{"formula": "orthorhombic Ni₂Ru", "sg": "No. 71", "xc": "GGA-PBE", "maximum local moment m_max [Bohr magnetons]": 0.37, "magnetisation μ0M [T]": 0.30, "abs((N_↑ − N_↓)/(N_↑ + N_↓)) at EF [%]": 20, "E(lowest non-FM order) − E(FM) [meV per magnetic atom]": 3}
{"formula": "Rb2CrF6", "sg": "Fm-3m", "xc": "r2SCAN+U", "remark": "the magnetic order is undecided", "maximum local moment m_max [Bohr magnetons]": 1.63, "magnetisation μ0M [T]": 0.15, "E(lowest non-FM order) − E(FM) [meV per magnetic atom]": 0.0}
{"formula": "monoclinic Eu₂ZnH₄I₂", "sg": "No. 5", "xc": "r²SCAN", "remark": "the magnetic order is undecided", "maximum local moment m_max [Bohr magnetons]": 6.72, "magnetisation μ0M [T]": 0.84, "E(lowest non-FM order) − E(FM) [meV per magnetic atom]": 0.0}
{"formula": "Th2Fe2Si2C", "sg": "C2/m", "xc": "r²SCAN", "maximum local moment m_max [Bohr magnetons]": 1.53, "magnetisation μ0M [T]": 0.00, "abs((N_↑ − N_↓)/(N_↑ + N_↓)) at EF [%]": 0.0, "E(lowest non-FM order) − E(FM) [meV per magnetic atom]": -68}
{"formula": "tetragonal Ca(O₂)₂", "sg": "No. 141", "xc": "r²SCAN", "maximum local moment m_max [Bohr magnetons]": 0.33, "magnetisation μ0M [T]": 0.00, "E(lowest non-FM order) − E(FM) [meV per magnetic atom]": -8}
{"formula": "Sc3Zr3N2S4", "sg": "P-6m2", "xc": "r²SCAN", "remark": "the magnetic order is undecided", "maximum local moment m_max [Bohr magnetons]": 0.23, "magnetisation μ0M [T]": 0.00, "abs((N_↑ − N_↓)/(N_↑ + N_↓)) at EF [%]": 0.0}
{"formula": "monoclinic Mn(NH₃)₂Cl₂", "sg": "No. 12", "xc": "r2SCAN+rVV10", "maximum local moment m_max [Bohr magnetons]": 4.19, "magnetisation μ0M [T]": 0.00, "E(lowest non-FM order) − E(FM) [meV per magnetic atom]": -9}
{"formula": "rhombohedral Cr₅O₉Cl₆", "sg": "No. 146", "xc": "r2SCAN+rVV10", "maximum local moment m_max [Bohr magnetons]": 2.23, "E(lowest non-FM order) − E(FM) [meV per magnetic atom]": -14}
{"formula": "rhombohedral CaNpO₄", "sg": "No. 166", "xc": "GGA-PBE", "maximum local moment m_max [Bohr magnetons]": 0.97, "magnetisation μ0M [T]": 0.15, "abs((N_↑ − N_↓)/(N_↑ + N_↓)) at EF [%]": 100, "E(lowest non-FM order) − E(FM) [meV per magnetic atom]": 1}
{"formula": "rhombohedral Ba₃La₂Co₃Te₄", "sg": "No. 166", "xc": "r²SCAN", "maximum local moment m_max [Bohr magnetons]": 1.55, "magnetisation μ0M [T]": 0.08, "abs((N_↑ − N_↓)/(N_↑ + N_↓)) at EF [%]": 80, "E(lowest non-FM order) − E(FM) [meV per magnetic atom]": 0.0}
{"formula": "rhombohedral Li₅NbAl₂", "sg": "No. 166", "xc": "r²SCAN", "maximum local moment m_max [Bohr magnetons]": 0.54, "magnetisation μ0M [T]": 0.00, "abs((N_↑ − N_↓)/(N_↑ + N_↓)) at EF [%]": 0.0, "E(lowest non-FM order) − E(FM) [meV per magnetic atom]": -9}
{"formula": "hexagonal Gd₆AuBi₂", "sg": "No. 189", "xc": "r²SCAN", "maximum local moment m_max [Bohr magnetons]": 7.54, "magnetisation μ0M [T]": 2.10, "abs((N_↑ − N_↓)/(N_↑ + N_↓)) at EF [%]": 47, "E(lowest non-FM order) − E(FM) [meV per magnetic atom]": 86}
{"formula": "tetragonal RuTa₂N₂", "sg": "No. 139", "xc": "r²SCAN", "maximum local moment m_max [Bohr magnetons]": 0.71, "magnetisation μ0M [T]": 0.19, "abs((N_↑ − N_↓)/(N_↑ + N_↓)) at EF [%]": 60, "E(lowest non-FM order) − E(FM) [meV per magnetic atom]": 12.1}
{"formula": "orthorhombic CuCr₂Te₃Br", "sg": "No. 46", "xc": "r2SCAN+rVV10", "maximum local moment m_max [Bohr magnetons]": 3.21, "magnetisation μ0M [T]": 0.41, "abs((N_↑ − N_↓)/(N_↑ + N_↓)) at EF [%]": 38, "E(lowest non-FM order) − E(FM) [meV per magnetic atom]": 17.7}
{"formula": "NaSrFeIrO6", "sg": "R3", "xc": "PBE0", "maximum local moment m_max [Bohr magnetons]": 3.97, "magnetisation μ0M [T]": 0.00}
{"formula": "monoclinic LiLa₂RuO₆", "sg": "No. 14", "experimental value": "ordered moment = 2.2 μB (for Ru, give or take 0.2, by neutron diffraction)", "xc": "GGA-PBE", "maximum local moment m_max [Bohr magnetons]": 1.45, "magnetisation μ0M [T]": 0.00, "E(lowest non-FM order) − E(FM) [meV per magnetic atom]": -27}